First-principles data

According to DFT (r2SCAN), TiMo6Se2S6 (R-3) has a volume per atom of 18.2 Å3/atom.

At the r2SCAN+U+rVV10 level, CoHfSnO6 (P42nm) shows a volume per atom of 11.0 Å3/atom.

At the r2SCAN+rVV10 level, Tl3LaSm2S6 (C2/m) shows a volume per atom of 27.5 Å3/atom.

According to DFT (r2SCAN), Nb13Au3 (Pmmm) has a volume per atom of 17.9 Å3/atom.

At the DFT (r2SCAN) level, lithium orthothioborate (Li3BS3) (Pnma) shows a volume per atom of 18.1 Å3/atom. In experiments on Li3BS3 (Pnma), the volume is 18.05 Å³/atom (293 K, diffraction).

According to hybrid DFT (HSE06), CsNaTlPO4 (I-4) has a volume per atom of 17.9 Å3/atom.

At the DFT (r2SCAN) level, InNbS2 (P-6m2) shows a volume per atom of 20.2 Å3/atom.

At the r2SCAN+U level, Ca2ZrMoO6 (P-1) shows a volume per atom of 12.6 Å3/atom.

At the DFT (PBEsol) level, Sc2Zn3Si (Fmmm) shows a volume per atom of 16.3 Å3/atom.

According to DFT (r2SCAN), radium oxide (RaO) (P63/mmc) has a volume per atom of 22.7 Å3/atom.

According to r2SCAN+rVV10, Ca4InBi (Pmc21) has a volume per atom of 32.3 Å3/atom.

At the r2SCAN+rVV10 level, TiNbS4 (P-3m1) shows a volume per atom of 19.3 Å3/atom.

According to DFT (r2SCAN), Ca4SiO2 (Pnma) has a volume per atom of 19.9 Å3/atom.

At the DFT (r2SCAN) level, Cs2CaSnO4 (P-1) (P2/m ordering) shows a volume per atom of 17.6 Å3/atom.

According to PET-MAD-S 1.6+D3(BJ) (machine-learned potential), potassium tetrathiophosphate (K3PS4) (I-43m) has a volume per atom of 26.6 Å3/atom. Experiment gives K3PS4 (Pnma) a volume of 26.93 Å³/atom (diffraction).

At the r2SCAN+U level, Ba3Ni2O5 (P2221) shows a volume per atom of 17.6 Å3/atom.

According to r2SCAN+rVV10, Tl2SnCl5F (I4mm) has a volume per atom of 25.7 Å3/atom.

According to DFT (PBEsol), La2Ga2In2O (I4/mmm) has a volume per atom of 23.6 Å3/atom.

At the r2SCAN+rVV10 level, C12H11I2N2ORh (P-1) shows a volume per atom of 12.5 Å3/atom.

At the DFT (r2SCAN) level, Sc2HfFe5Co (P-3m1) shows a volume per atom of 14.4 Å3/atom.

At the DFT (PBEsol) level, Co5Al4Ge (P4/mmm) shows a volume per atom of 11.4 Å3/atom.

According to DFT (r2SCAN), Sr2CuSi3 (Fmmm) has a volume per atom of 22.6 Å3/atom.

At the DFT (PBEsol) level, CaGeSi4 (P-3m1) shows a volume per atom of 20.9 Å3/atom.

According to DFT (r2SCAN), MgMnN2 (I-4) has a volume per atom of 11.6 Å3/atom.